First-principles data

Cu2MgSiSe2S2 (C2)
functional: r2SCAN
bulk modulus B: 74 GPa

La5GdO8 (P3m1)
functional: r2SCAN
bulk modulus B: 95 GPa

TaCuSi2 (P4/nmm)
functional: PET-OMat-S (machine-learned potential)
bulk modulus B: 161 GPa

Sc3TiNb3N8 (R-3m)
functional: r2SCAN
bulk modulus B: 246 GPa

Cu3AlGa2S6 (C2/m)
functional: PBEsol
bulk modulus B: 79 GPa

CsKTl2O2 (Cm)
functional: MACE-MPA-0 (machine-learned potential)
bulk modulus B: 17 GPa

wurtzite-stannite Li2CdGeS4
functional: r2SCAN
bulk modulus B: 42 GPa

AsS (Pbcn)
functional: r²SCAN+rVV10
bulk modulus B: 24 GPa
experiment: AsS (P21/c): bulk modulus = 8.1 GPa (energy-dispersive X-ray diffraction)

NiRh2F9 (P321)
functional: r2SCAN
bulk modulus B: 43 GPa

V3Zn3C (Fd-3m)
functional: PBEsol
bulk modulus B: 179 GPa

Y2Sb (P4/nmm)
functional: PBEsol
bulk modulus B: 67 GPa

Mg2HgCd3S3Te3 (P31m)
functional: vdW-DF-C09
bulk modulus B: 51 GPa

CaNi4P3 (P4/mmm)
functional: r2SCAN
bulk modulus B: 145 GPa

Ca5Ge3H (I4/mcm)
functional: r2SCAN
bulk modulus B: 46 GPa

Sr3BaS4 (Pm-3m)
functional: rev-vdW-DF2
bulk modulus B: 49 GPa

Ta3S4 (P63/m)
functional: r2SCAN
bulk modulus B: 103 GPa

SrZn3Al4 (P4/mmm)
functional: r2SCAN
bulk modulus B: 68 GPa

MgZn8 (I4/mmm)
functional: PET-OMat-S (machine-learned potential)
bulk modulus B: 65 GPa

WMoPt2 (Pmm2)
functional: PBEsol
bulk modulus B: 317 GPa

TaWB2 (Amm2)
functional: r2SCAN
bulk modulus B: 330 GPa
experiment: Ta0.5W0.5B (alloy, Cmcm): bulk modulus = 337 GPa (radial X-ray diffraction in a diamond-anvil cell)

LiAl(CO3)2·10H2O (P-1)
functional: r²SCAN+rVV10
bulk modulus B: 30 GPa

BiTi8O7 (Cmmm)
functional: r2SCAN
bulk modulus B: 167 GPa

BaMgPt2In (I-4m2)
functional: r2SCAN
bulk modulus B: 78 GPa

Cs2Sc2Sb2S (I4/mmm)
functional: r²SCAN+rVV10
bulk modulus B: 30 GPa

TaMo (Pm-3m)
functional: r²SCAN+rVV10
bulk modulus B: 247 GPa

YB (R-3m)
functional: r²SCAN+rVV10
bulk modulus B: 84 GPa

BaBe2(BO3)F3 (P6_3)
functional: r2SCAN
bulk modulus B: 70 GPa

NaPuW2O8 (I-4)
functional: r2SCAN
bulk modulus B: 76 GPa

Ta2Co6B (Fm-3m)
functional: PBEsol
bulk modulus B: 276 GPa

KSnGaF6 (P312)
functional: PBEsol
bulk modulus B: 57 GPa

V14MoRh (P4/mmm)
functional: r2SCAN
bulk modulus B: 195 GPa

V6GaSi (Pm-3)
functional: r2SCAN
bulk modulus B: 193 GPa